Computed values

Ia-3 Sc2O3(110) with a Fm-3m NaCl(100) overlayer by r²SCAN+rVV10 => work of separation 0.580 J/m2, minimum interfacial distance 2.24 Å, interfacial dipole shift 0.286 eV
scheelite YNbO4, N atom occupying an O lattice site by r²SCAN with HSE06 band edges (remark: further charges may be stable) => trap level E_t − E_v (3+/2+) 1.65 eV, trap depth E_c − E_t (3+/2+) 3.80 eV, trap level E_t − E_v (2+/1+) 1.79 eV, trap depth E_c − E_t (2+/1+) 3.66 eV
monoclinic CoTiN2 (C2/m) by r2SCAN => density 6.25 g cm⁻³, E_hull (compound itself excluded from the hull) 136 meV atom⁻¹, atomization energy per atom 5.61 eV/atom, total DOS at the Fermi energy 0.11 per eV per atom
ZrSeS (P3m1) by r²SCAN+rVV10 => mean atomic volume 24.2 Å³ per atom
monoclinic Sr2Zn2As3 (C2/m) by Boltzmann equation in the hybrid HSE06 => coherence fraction κ_C/κ_L at 300 K (HSE06, BTE) 10.76 %, ratio of maximum to minimum directional lattice thermal conductivity at 300 K from the Boltzmann transport equation with HSE06 1.70, smallest principal value of the HSE06 BTE lattice thermal conductivity tensor at 300 K 1.62 W/(m K), phonon ⟨Γ/ω⟩ at 300 K (HSE06, BTE) 2.19 %, HSE06-BTE ⟨κ_l⟩ at 300 K 2.09 W/(m K), HSE06 mean lattice thermal conductivity κ_lat at 300 K including boundary scattering in 20 nm grains 1.14 W/(m K)
orthorhombic BaPdAl (Pbcm) by r2SCAN => Pd NQCC (absolute value) 142 MHz, maximum palladium nuclear quadrupole resonance (NQR) frequency 42.7 MHz, V_zz(Al) -2.21 ×10²¹ V/m², η of the EFG at Al 0.19, Al NQCC (absolute value) 7.83 MHz, maximum aluminum nuclear quadrupole resonance (NQR) frequency 2.33 MHz
monoclinic Sc4PdGa (Cm) by r2SCAN => V_zz(Pd) 11.5 ×10²¹ V/m², η of the EFG at Pd 0.10, Pd NQCC (absolute value) 184 MHz, maximum palladium nuclear quadrupole resonance (NQR) frequency 55.0 MHz, V_zz(Ga) 8.37 ×10²¹ V/m², η of the EFG at Ga 0.71
Ti6AuZn (Fm-3m) by r2SCAN => mean atomic volume 16.6 Å³ per atom
BaLa3Sc2Mg2Ge4H3 (P4/nmm) by r2SCAN => density 5.12 g cm⁻³, atomization energy per atom 3.96 eV/atom, total DOS at the Fermi energy 0.159 per eV per atom
orthorhombic VCoNi (Cmcm) by r2SCAN => computed band gap E_g 0.00 eV
trigonal Mg2Ga2Te5 (P-3m1) by r²SCAN+rVV10 => bulk modulus B_0 32 GPa
FeAlO2(OH)2 (Pmn21), (001) surface by r²SCAN+rVV10 (remark: may be polar) => surface energy σ 1.22 J/m2
Ti4FeRh5 (P4/mmm) by r²SCAN + SOC => magnetocrystalline anisotropy constant -0.38 MJ/m³, E_MAE -0.34 meV per magnetic atom, spin magnetization μ₀M 0.27 T
fayalite (Fe2SiO4) by r²SCAN+U and HSE06 => optical permittivity ε_opt 3.41, ionic dielectric constant ε_ion 5.34, index of refraction 1.85, refractive index anisotropy (Δn) 0.049, sub-bandgap reflectance 0.088, electronic contribution to the polarizability 8.23 Å³ per formula unit; vs measured: electronic permittivity 3.35 (along a, 295 K, oscillator fit to polarized infrared reflectance), refractive index 1.86 (fayalite, at 589 nm, anisotropic crystal), size of the birefringence 0.051 (fayalite, at 589 nm)
hexagonal Sc2RhAl3 (P63/mmc) by r2SCAN => number of 3d electrons per scandium atom in filled states 1.8, band center ε_3d − E_F of occupied Sc states -1.77 eV, number of 4d electrons per rhodium atom in filled states 8.4, band center ε_4d − E_F of occupied Rh states -2.92 eV, number of 3p electrons per aluminum atom in filled states 2.5, band center ε_3p − E_F of occupied Al states -3.19 eV
C6H15NO8 (P21), (101) surface, ending in H (out of 3 H) over HO, H, O, 2 H (out of 3 H) and N, from the bulk band edges by HSE06 => surface IP 7.81 eV